Calculated properties

Within PBEsol+DMFT at 600 K with a fixed double counting, paramagnetic, Ti18TaFeC20 (I4/m, no. 87) (double counting: fixed, bands: pbesol, kelvin: 600) is found to have a DMFT bandgap Eg in the PM phase of 0.0 eV, a DMFT mass enhancement 1/Z of 1.40, a Sommerfeld coefficient γ per formula unit from DMFT of 31.1 mJ/(mol K²), a maximum persistent local moment μ_loc (one Cartesian component, paramagnetic DMFT) of 0.85 Bohr magnetons and a largest DMFT instantaneous on-site magnetic moment (z component) of 1.86 Bohr magnetons. Within r2SCAN, YCuF5 (C2/c, no. 15) is found to have a bulk/shear modulus ratio of 2.72, a longitudinal sound velocity vL of 5.56 km s⁻¹, a transverse elastic wave velocity vt of 2.76 km s⁻¹, an average acoustic velocity of 3.10 km s⁻¹, a characteristic Debye temperature Θ of 379 K and a κL,min of 1.0 W/mK. Within r2SCAN, Rb2PuF6 (P-3m1, no. 164) is found to have a magnitude of the Pu spin magnetic moment with spin-orbit coupling of 3.33 Bohr magnetons and a total spin moment M_spin with spin–orbit coupling (SOC) of 3.83 μB per formula unit. Gd[B(OH)4](SO4)·2H2O (P21/m, no. 11) was studied in r2SCAN+rVV10, where its convex hull distance ΔE_hull equals 2 meV per atom, its atomisation energy per atom equals 4.63 eV/atom and its theoretical density equals 3.24 g/cm3. Within r2SCAN, K3LiPb3O8 (R-3m, no. 166) is found to have a K0 of 71 GPa. Within r2SCAN + spin-orbit coupling, lanthanum fluoroselenide (LaSeF) (P-6m2, no. 187) is found to have an intrinsic carrier concentration at 900 K of 2.8e+15 cm⁻³. In on Sr's site in Sr2In2O5 (C2/m) was studied in HSE06 (remark: further charges may be stable), where its charge-state transition level (+1/0) referenced to the VBM equals 3.01 eV and its charge-state transition level (+1/0) under the CBM equals 0.02 eV. Within r2SCAN+D3(BJ), ZrSSe (P3m1, no. 156) (+3% isotropic strain within the (0001) plane) is found to have an E(ε) − E(0) of 19.14 meV per atom and an avg. in-plane stress (+ = tension) of 4.105 GPa. pyrite cobalt disulphide was studied in r2SCAN, where its EFG Vzz (Co) equals -1.85 ×10²¹ V/m², its quadrupole asymmetry parameter for cobalt equals 0.00, its magnitude of the Co quadrupole coupling constant equals 18.8 MHz, its Co NQR frequency ν_NQR (highest line) equals 4.02 MHz, its EFG Vzz (S) equals 17.2 ×10²¹ V/m² and its quadrupole asymmetry parameter for sulfur equals 0.00. Within r2SCAN, ordered CdSiAs1.5P0.5 (C2, no. 5) (at a temperature of 300 K) is found to have a grain-interior phonon thermal conductivity parallel to a at 100 nm grain size of 2.6 W/mK, a b-axis lattice thermal conductivity of a single 100 nm grain of 3.0 W/mK and a grain-interior phonon thermal conductivity parallel to c at 100 nm grain size of 3.0 W/mK. Within r2SCAN, GaAl (C2/m) is found to have a magnitude of the Al quadrupole coupling constant of 2.29 MHz and an Al NQR frequency ν_NQR (highest line) of 0.666 MHz. Within r2SCAN, ordered Mg1.5Zn1.5In4 (Immm, no. 71) is found to have an average Bader volume of Mg of 9.0 Å³, an average Bader volume of Zn of 19.0 Å³ and an average Bader volume of In of 29.3 Å³. C12H18Au2CuN6 (P21, no. 4) was studied in r2SCAN+rVV10, where its cell volume per atom equals 10 Å3/atom. pseudowollastonite-type barium metagermanate (C2/c, no. 15) was studied in HSE06, where its electronic dielectric constant equals 2.80, its refractive index (RI) equals 1.67, its Δn equals 0.060, its optical reflectivity at photon energies below Eg equals 0.063 and its clamped-ion polarisability equals 8.18 Å³ per formula unit. As measured, BaGeO3 (hexagonal) has a refractive index of 1.678 (at 589 nm, least principal value). Within rVV10, C7H7Cl2CuN7 (P-1, no. 2) is found to have a cell volume per atom of 12 Å3/atom. In the lab, C7H7Cl2CuN7 (P-1) shows a volume of 12.40 Å³/atom (173 K, diffraction). PdAg (Pm-3m) was studied in sX-LDA, where its calculated energy gap equals 0.0 eV. NbGaGe (Cmcm) was studied in r2SCAN+rVV10, where its heat of formation equals -0.4 eV/atom. Y7ZrW4N16 (P-1, no. 2) was studied in r2SCAN, where its energy relative to competing phases equals 22 meV per atom. Ba2Pd3As5 (Ibam, no. 72) was studied in r2SCAN, where its average QTAIM charge of Ba equals 1.31 e, its average QTAIM charge of Pd equals -0.30 e and its average QTAIM charge of As equals -0.34 e. Mobile holes (h⁺) in CaCuP (P63/mmc, no. 194) was studied in r2SCAN + spin-orbit coupling (remark: The undoped crystal's own electrons and holes change the coefficient by 10 μV/K or more up to 10¹⁹ per cm³ at 300 K, up to 10²⁰ at 600 K and up to 10²⁰ at 900 K, and the second set's often at heavier doping and lower temperature too. Those values hang on the overlap, and on giving electrons and holes the same relaxation time. r2SCAN can close a real gap. HSE06 gives these bands a gap of 0.40 eV), where its Seebeck coefficient α for a doping density of 1e+18/cm³ at 900 K equals 24 μV K⁻¹, its Seebeck coefficient α for a doping density of 1e+19/cm³ at 900 K equals 28 μV K⁻¹ and its Seebeck coefficient α for a doping density of 1e+20/cm³ at 900 K equals 57 μV K⁻¹. Within LDA, Cu2InAlO4 (P2/m) is found to have a cell volume per atom of 11 Å3/atom. Within r2SCAN+rVV10 with HSE06 band edges, 1L-Mo0.5W0.5S2/1L-ZrSeS (remark: this method failed a lab check: barrier for holes) is found to have a VBM of ZrSeS relative to Mo0.5W0.5S2 of -0.154 eV. Sr2La6Cu3IrO16 (C2/m, no. 12) was studied in r2SCAN+U, where its calculated energy gap equals 0.4 eV. Ti2VMoN2 (Imm2, no. 44) (uniaxial strain ∥ [001]: -3%) was studied in optPBE-vdW, where its cell volume per atom equals 12 Å3/atom. ordered Sr0.5Ca0.5MgCu2 (P4/mmm, no. 123) (superlattice period 2 + 2) was studied in SCAN+rVV10, where its calculated energy gap equals 0.0 eV. Within r2SCAN+D3(BJ), ordered AlP0.5As0.25Sb0.25 (R3m, no. 160) (P = 4 GPa) is found to have a cell volume per atom of 22 Å3/atom. Ag3RuO3F3 (R3) was studied in r2SCAN, where its net spin moment equals 0.2 μB per atom. Within r2SCAN+rVV10, an As2Te3(100) (C2/m)/NiSi3P4(101) (I-42m) junction is found to have an interface separation energy of 0.648 J m-2, a shortest nearest-neighbor distance across the interface of 2.25 Å and an interfacial dipole of -0.935 eV. Within r2SCAN+rVV10, Rb2In2As3 (C2/m) is found to have an average Bader volume of Rb of 28.3 Å³, an average Bader volume of In of 24.4 Å³ and an average Bader volume of As of 37.1 Å³. Within r2SCAN, Ti3P (P42/n, no. 86) is found to have a calculated energy gap of 0.0 eV. Within r2SCAN, fergusonite lutetium orthoniobate (C2/c, no. 15) (+1% isotropic strain within the (001) plane) (remark: without LO-TO splitting) is found to have a highest-frequency Γ mode without LO–TO splitting of 806 cm^-1. LiCdWF8 (I-4, no. 82) was studied in r2SCAN+U, where its electron effective mass m* equals 7.20 m_e.